Computed values

Calculations on TiGa2 (P6/mmm) with DFT (PBEsol) yield a formation energy of -0.34 eV atom⁻¹.

With DFT (PBE), we obtain for TaNb2C3 (P-3m1) a N(E) within ~0.2 eV of EF of 0.333 states/eV per atom.

With PBE+U linear response, we obtain for NaV2Br6 (Fdd2) (transition: Curie) a θCW (linear response) of 80 K, a linear-response magnon bandwidth W of 36 meV and a magnon stiffness (linear response) of 48 meV Å².

With HSE06 hybrid DFT, we obtain for CsZnAuSe2 (Cmme) a calculated smallest direct band-gap energy Eg,dir of 2.81 eV.

With r2SCAN meta-GGA, we obtain for RbMg3Co2Tl6 (P6/mmm) a maximum local moment m_max of 1.53 μB, a Js of 0.00 T, an abs(P(EF)) of 0.0 % and an energy of the lowest non-ferromagnetic order relative to the ferromagnetic state of -31 meV per magnetic atom.

Calculations on Al(CO3)(OH) (Cc) with HSE06 hybrid DFT yield an average volume per atom of 10.5 Å3/atom.

Calculations on CuAu-ordered InGaSb2 (P-4m2) with DFT (PBE) yield a Debye temperature derived from elastic moduli of 210.6 K.

With PET-MAD-S 1.6 (machine-learned potential), we obtain for BaAlGeH (P3m1) (at 4 GPa) a min. optical phonon freq. at Γ (imag. as negative) of 125.9 cm-1.

Calculations on brannerite cadmium metavanadate (gap: HSE06, wavelength: 589, thickness: 500) with an independent-particle absorption spectrum (r2SCAN, shifted to HSE06's gap) yield a calculated blueshift of the optical absorption onset from the electronic band gap of 0.08 eV, a n(589 nm) of 2.42 and a birefringence Δn at 589 nm of 0.271.

Calculations on CdSnF6 (R-3) (temperature: 300) with Boltzmann equation in PET-MAD, on a structure that the potential relaxed and DFT didn't yield a mean LTC at 300 K (phonon Boltzmann equation, machine-learned force field) of 2.36 W/(m·K), a lattice thermal conductivity (LTC) along the highest-LTC direction, MLFF-based BTE, 300 K of 2.97 W/(m·K), a LTC in the most thermally resistive direction at 300 K from the phonon Boltzmann equation with MLIP force constants of 2.05 W/(m·K), a max/min LTC anisotropy at 300 K (MLIP-BTE) of 1.45, a directionally averaged lattice thermal conductivity κL of the isotopically pure crystal at 300 K from the phonon BTE with an ML potential of 2.36 W/(m·K) and a mean relative phonon linewidth at 300 K (BTE, machine-learning potential) of 5.1 %.

With r2SCAN+rVV10, we obtain for Rb2Se3 (Cmc21) a crystallographic density Dx of 4.10 g cm⁻³, a formation energy with respect to competing phases of -39 meV atom⁻¹ and an E_coh of 2.92 eV atom⁻¹.

Calculations on YPt2In7 (I4/mmm) with r2SCAN meta-GGA yield a crystallographic density Dx of 9.32 g cm⁻³, a formation energy with respect to competing phases of -12 meV atom⁻¹, an E_coh of 3.82 eV atom⁻¹ and an electronic density of states at the Fermi level N(EF) of 0.30 per eV per atom.

Calculations on rock-salt CsF (Fm-3m) with GW (G0W0 from PBEsol) yield a calculated band gap Eg of 8.28 eV. When CsF (Fm-3m) is measured, the band gap is 9.8 eV (single crystal, direct).

Calculations on silver bismuth tetraiodide (P2/m) with HSE06 hybrid DFT yield a calculated smallest direct band-gap energy Eg,dir of 2.11 eV, a crystallographic density Dx of 5.38 g cm⁻³ and a formation energy with respect to competing phases of 35 meV atom⁻¹. In experiments on AgBiI4 (alloy, Fd-3m), the smallest direct gap is 1.8 eV (film, UV-vis absorption).

Calculations on AlF3 (Pm-3m) (+2% biaxial strain in the (001) plane) with r2SCAN meta-GGA yield a crystallographic density Dx of 2.906 g cm⁻³, an average distance from each atom to its closest neighbor of 1.810 Å, a smallest first-neighbour distance of fluorine of 1.787 Å, a maximum first-shell bond length around fluorine of 1.832 Å and a (001) out-of-plane strain of -0.505 %. Measurements on unstrained AlF3 (trigonal, R-3c) find a density of 3.1 g/cm³.

Calculations on Ca2ZnP2 (I4/mmm) with PBEsol+D3 (remark: doubtful: the gap is so narrow that the bands may be crossed or inverted) yield a calculated lowest direct bandgap of 0.971 eV.